[DFT (r2SCAN)] C2Nb2Ti [R-3m, #166]: bulk modulus B_0 = 236 GPa
[DFT (r2SCAN)] AgHf2N [Cmcm, #63]: bulk modulus B_0 = 160 GPa
[DFT (r2SCAN)] arsenopyrite (AsFeS): bulk modulus B_0 = 152 GPa [experimental value: bulk modulus = 123 GPa (powder, synchrotron X-ray diffraction in a diamond anvil cell to 28.2 GPa)]
[r²SCAN+rVV10] Ba2HgO2Br2 [C2/m]: bulk modulus B_0 = 41 GPa
[r²SCAN+rVV10] AlBiCl4Se [I-4, #82]: bulk modulus B_0 = 18 GPa
[DFT (r2SCAN)] N4Zr3 [Cmmm, #65]: bulk modulus B_0 = 197 GPa [experimental value: N4Zr3 (cubic (c-N4Zr3), I-43d): bulk modulus = 219 GPa]
[DFT (r2SCAN)] W2NiRu [Pmmn]: bulk modulus B_0 = 304 GPa
[r²SCAN+U] FeMgMo3O14V [P1, #1]: bulk modulus B_0 = 45 GPa
[DFT (LDA)] CGaTi3 [Pm-3m, #221]: bulk modulus B_0 = 178 GPa
[DFT (r2SCAN)] CTiZr [C2/m, #12]: bulk modulus B_0 = 128 GPa
[DFT (r2SCAN)] Au2Ca3Pt7 [R-3m, #166]: bulk modulus B_0 = 151 GPa
[r²SCAN+U] La2O6VZn [P21/c, #14]: bulk modulus B_0 = 163 GPa
[DFT (r2SCAN)] SrRuO3 [P321]: bulk modulus B_0 = 98 GPa [experimental value: SrRuO3 (orthorhombic perovskite, Pnma): bulk modulus = 192 GPa (powder, 300 K, high-pressure XRD equation of state)]
[DFT (r2SCAN)] Au2Ga2HfZr [P-6m2, #187]: bulk modulus B_0 = 142 GPa
[r²SCAN+U] Al4Ca3CoO10 [Pca21, #29]: bulk modulus B_0 = 101 GPa
[PET-MAD-S 1.6 (machine-learned potential)] I5Li3Rb2 [C2/m, #12]: bulk modulus B_0 = 13 GPa
[MACE-MPA-0 (machine-learned potential)] Mg2InPN4 [Pmn21]: bulk modulus B_0 = 135 GPa
[MACE-MPA-0+D3(BJ) (machine-learned potential)] As2SeTe2 [R-3m, #166]: bulk modulus B_0 = 30 GPa
[DFT (r2SCAN)] Ag3Sb [Pmmn]: bulk modulus B_0 = 84 GPa
[DFT (r2SCAN)] Ga4SeY3 [R-3m, #166]: bulk modulus B_0 = 80 GPa
[DFT (r2SCAN)] F3Ge [R-3, #148]: bulk modulus B_0 = 21 GPa
[EAM (force field)] Co2CuPt2 [Imm2, #44]: bulk modulus B_0 = 194 GPa
[DFT (r2SCAN)] MoNb4Sn2Ti [P-4m2, #115]: bulk modulus B_0 = 170 GPa
[DFT (r2SCAN)] C2PtTi3 [P63/mmc, #194]: bulk modulus B_0 = 222 GPa
[r²SCAN+rVV10] C9H10AgNO3 [P21, #4]: bulk modulus B_0 = 20 GPa
[DFT (r2SCAN)] ε-Cu15Si4: bulk modulus B_0 = 164 GPa
[DFT (PBEsol)] LuNbO4 [I41/amd]: bulk modulus B_0 = 143 GPa
[r²SCAN+rVV10] HfMgN2 [I41/amd, #141]: bulk modulus B_0 = 210 GPa
[r²SCAN+rVV10] BaGa2Se2S2 [Cccm]: bulk modulus B_0 = 34 GPa
[DFT (PBEsol)] B2 LiTl: bulk modulus B_0 = 33 GPa
[DFT (r2SCAN)] Mn2Co4GaAl [P4/mmm]: bulk modulus B_0 = 194 GPa
[DFT (PBEsol)] Hf3N4Y [P63/mmc, #194]: bulk modulus B_0 = 247 GPa